formula, space group, case, functional, remark, result, measured
Cs3In3As2, "R-3m, No. 166", on the lattice of Cs3In3P2, DFT (PBEsol), "doubtful: the average over energy may be far from the value at the Fermi level itself, and can even change the other way", mean density of states in a window of roughly ±0.2 eV centred on EF 1.055 states/eV per atom, -
AgIn5Se8, P-42m, -, r2SCAN+rVV10, -, E_form -0.6 eV/atom, -
WRh, "Pmma, No. 51", -, PBEsol+SOC, -, mean density of states in a window of roughly ±0.2 eV centred on EF 0.713 states/eV per atom; average vF 5.035 10⁵ m/s, -
Au2ZnSn, "Pmmn, No. 59", -, r2SCAN meta-GGA, elastically unstable, stiffness coefficient c44 26.9 GPa; stiffness coefficient c55 -7.4 GPa; stiffness coefficient c66 49.2 GPa, -
Mn7SiO12, "I4_1/acd, No. 142", -, LAK, -, E_form -2.3 eV/atom, "formation enthalpy -4261 kJ/mol (braunite, powder, 298.15 K, phase equilibrium with third-law analysis)"
Ba6PtIn2O, Fm-3m, -, r2SCAN meta-GGA, -, N(EF) with SOC 0.53 per eV per atom, -
KCoVS3, P21/m, -, r2SCAN meta-GGA, -, absolute value of eQV_zz/h at the cobalt nucleus 20.2 MHz; frequency of the uppermost Co NQR line 3.90 MHz; electric field gradient (EFG) Vzz at vanadium nuclei -6.33 ×10²¹ V/m²; asymmetry parameter η of the V EFG tensor 0.02; absolute value of eQV_zz/h at the vanadium nucleus 7.96 MHz; frequency of the uppermost V NQR line 1.71 MHz, -
anorpiment (As2S3), -, "arsenic-on-sulfur antisite defect (AsS), site 2i at 0.5 0.12 0.76", HSE06 hybrid DFT, -, (0/+) defect level above the top of the valence band 0.79 eV; (0/+) defect level below the bottom of the conduction band 1.84 eV; (-/0) defect level above the top of the valence band 1.51 eV; (-/0) defect level below the bottom of the conduction band 1.13 eV, -
V2O3(SeO4)2, C2/c, "C on O's site, site 8f at 0.24 0.15 0.28, in equilibrium with the phases into which the crystal would decompose", r2SCAN with HSE06 band edges, further charges may be stable, defect formation energy of the +3 charge state for EF at the valence band edge -2.07 eV; defect formation energy of the +2 charge state for EF at the valence band edge -1.06 eV; defect formation energy of the +1 charge state for EF at the valence band edge 1.40 eV, -
ScMn2Si2, I4/mmm, -, r2SCAN meta-GGA, -, bulk modulus K 136 GPa, -
amorphous La2O3, -, "Cr on La's site, mean over sites, Fermi level at the valence band's top, against bcc Cr and double hcp La", r2SCAN meta-GGA, the same calculation in HSE06 failed its lab check; a learned potential made the glass, E_f (q = +3) 0.27 eV; E_f (q = +2) 0.82 eV; E_f (q = +1) 1.92 eV; E_f (q = 0) 3.83 eV; E_f (q = -1) 6.46 eV, -
K2GeAs2, "Ibam, No. 72", "(130) face, K-terminated, with As and As beneath", r2SCAN+rVV10, -, directionally averaged tensile surface stress 0.2 N/m, -